Simulation summary

We ran r²SCAN on the uranium technetium carbide UTc₃C [Pm3̄m, cubic] (remark: the magnetic order is undecided) and found that its site magnetic moment (max.) is 0.45 Bohr magnetons, its J_s is 0.02 T, its absolute DOS spin polarization at E_F is 24 % and its energy advantage of parallel spin alignment over the best alternative arrangement is 1 meV per magnetic atom.
We ran r²SCAN on the calcium manganese oxide CaMnO₂ [R3̄m, rhombohedral] and found that its site magnetic moment (max.) is 4.24 Bohr magnetons, its J_s is 0.00 T and its energy advantage of parallel spin alignment over the best alternative arrangement is -20 meV per magnetic atom.
When MnCr2O4 [Fd-3m] is calculated with PBE, the site magnetic moment (max.) is 3.79 Bohr magnetons, the J_s is 0.00 T and the energy advantage of parallel spin alignment over the best alternative arrangement is -83 meV per magnetic atom. When it is measured, the saturation moment per atom is 0.171 μB (spinel, net moment below Curie temperature, conical spiral structure).
When the manganese iron chloride MnFeCl₆ [P1, triclinic] is calculated with r²SCAN+U+rVV10 (remark: the magnetic order is undecided), the site magnetic moment (max.) is 4.00 Bohr magnetons, the J_s is 0.00 T and the energy advantage of parallel spin alignment over the best alternative arrangement is -17 meV per magnetic atom.
When the thallium manganese fluoride TlMnF₆ [P1̄, triclinic] is calculated with r²SCAN+U, the site magnetic moment (max.) is 3.29 Bohr magnetons, the J_s is 0.00 T and the energy advantage of parallel spin alignment over the best alternative arrangement is -2 meV per magnetic atom.
When NaCrBrCl2 [Cc] is calculated with r²SCAN+rVV10, the site magnetic moment (max.) is 3.53 Bohr magnetons, the J_s is 0.41 T, the absolute DOS spin polarization at E_F is 100 % and the energy advantage of parallel spin alignment over the best alternative arrangement is 30 meV per magnetic atom.
When MnNi₂Ir intermetallic [P4/mmm, tetragonal] is calculated with r²SCAN, the site magnetic moment (max.) is 3.45 Bohr magnetons, the J_s is 1.13 T, the absolute DOS spin polarization at E_F is 27 % and the energy advantage of parallel spin alignment over the best alternative arrangement is 20 meV per magnetic atom.
When GdBi₂O₄I [P4/mmm, tetragonal] is calculated with PBE, the site magnetic moment (max.) is 6.84 Bohr magnetons, the J_s is 0.00 T and the energy advantage of parallel spin alignment over the best alternative arrangement is -1 meV per magnetic atom.
We ran r²SCAN+D4 on Cu2O(SO4) [C2/m] and found that its site magnetic moment (max.) is 0.64 Bohr magnetons, its J_s is 0.00 T and its energy advantage of parallel spin alignment over the best alternative arrangement is -8 meV per magnetic atom. In experiments on it, the ordered moment is 0.86 μB (monoclinic dolerophanite, for Cu, 1.5 K, neutron powder diffraction). In experiments on CuS0.5O2.5 (alloy, C2/m), the saturation moment per atom is 0.0575 μB (along b, 1.5 K, neutron diffraction).
When Co2Ni4B3 [I4/mcm] is calculated with r²SCAN, the site magnetic moment (max.) is 1.47 Bohr magnetons, the J_s is 0.00 T, the absolute DOS spin polarization at E_F is 0.0 % and the energy advantage of parallel spin alignment over the best alternative arrangement is -25 meV per magnetic atom.
When the uranium platinum germanide UPt₂Ge₂ [P4/nmm, tetragonal] is calculated with r²SCAN, the site magnetic moment (max.) is 2.57 Bohr magnetons, the J_s is 0.00 T, the absolute DOS spin polarization at E_F is 0.0 % and the energy advantage of parallel spin alignment over the best alternative arrangement is -126 meV per magnetic atom.
We ran r²SCAN on TmIrPd₈ intermetallic [P4/m, tetragonal] (remark: 4f moments left out; the magnetic order is undecided) and found that its site magnetic moment (max.) is 0.24 Bohr magnetons, its J_s is 0.04 T, its absolute DOS spin polarization at E_F is 1 % and its energy advantage of parallel spin alignment over the best alternative arrangement is 2 meV per magnetic atom.
We ran PBE on the cesium gadolinium telluride Cs₉GdTe₆ [Cm, monoclinic] and found that its site magnetic moment (max.) is 6.96 Bohr magnetons, its J_s is 0.08 T and its energy advantage of parallel spin alignment over the best alternative arrangement is 0.0 meV per magnetic atom.
When the potassium titanium fluoride K₂TiF₅ [Pmmm, orthorhombic] is calculated with r²SCAN+U, the site magnetic moment (max.) is 0.71 Bohr magnetons, the J_s is 0.00 T and the energy advantage of parallel spin alignment over the best alternative arrangement is -12 meV per magnetic atom.
We ran r²SCAN+rVV10 on the chromium titanium oxide CrTiO₄ [Cmmm, orthorhombic] and found that its site magnetic moment (max.) is 1.81 Bohr magnetons.
We ran r²SCAN on the barium zinc ruthenium oxide Ba₄ZnRuO₈ [C2/m, monoclinic] and found that its site magnetic moment (max.) is 1.35 Bohr magnetons, its J_s is 0.00 T, its absolute DOS spin polarization at E_F is 0.0 % and its energy advantage of parallel spin alignment over the best alternative arrangement is -33 meV per magnetic atom.
We ran r²SCAN on the gadolinium titanium nitride GdTiN₂ [R3̄m, rhombohedral] and found that its site magnetic moment (max.) is 6.88 Bohr magnetons, its J_s is 1.68 T, its absolute DOS spin polarization at E_F is 14 % and its energy advantage of parallel spin alignment over the best alternative arrangement is 2 meV per magnetic atom.
We ran r²SCAN on Sr₂Mn₂ZnAs₂O₂ [I4/mmm, tetragonal] and found that its site magnetic moment (max.) is 3.89 Bohr magnetons, its J_s is 0.00 T and its energy advantage of parallel spin alignment over the best alternative arrangement is -505 meV per magnetic atom.
When the magnesium nickel manganese oxide MgNiMnO₄ [P4₁22, tetragonal] is calculated with r²SCAN+U, the site magnetic moment (max.) is 2.61 Bohr magnetons, the J_s is 0.16 T and the energy advantage of parallel spin alignment over the best alternative arrangement is -18 meV per magnetic atom.
We ran r²SCAN+U on the cesium iron molybdenum oxide Cs₁₂Fe₂Mo₃O₁₈ [Cm, monoclinic] and found that its site magnetic moment (max.) is 3.61 Bohr magnetons, its J_s is 0.00 T and its energy advantage of parallel spin alignment over the best alternative arrangement is -80 meV per magnetic atom.
When the tantalum niobium manganese carbide TaNb₂Mn₃C [Fdd2, orthorhombic] is calculated with r²SCAN, the site magnetic moment (max.) is 3.30 Bohr magnetons, the J_s is 0.26 T, the absolute DOS spin polarization at E_F is 10 % and the energy advantage of parallel spin alignment over the best alternative arrangement is -118 meV per magnetic atom.
We ran HSE06 on the sodium tungsten technetium oxide Na₂WTcO₆ [C2/m, monoclinic] and found that its site magnetic moment (max.) is 1.59 Bohr magnetons, its J_s is 0.00 T and its energy advantage of parallel spin alignment over the best alternative arrangement is -121 meV per magnetic atom.
We ran r²SCAN+U on the nickel vanadium chloride NiVCl₆ [P312, trigonal] and found that its site magnetic moment (max.) is 1.66 Bohr magnetons, its J_s is 0.00 T and its energy advantage of parallel spin alignment over the best alternative arrangement is -8 meV per magnetic atom.
We ran r²SCAN on the vanadium chromium carbide VCrC₂ [R3̄m, rhombohedral] and found that its site magnetic moment (max.) is 1.74 Bohr magnetons, its J_s is 0.00 T, its absolute DOS spin polarization at E_F is 0.0 % and its energy advantage of parallel spin alignment over the best alternative arrangement is -13 meV per magnetic atom.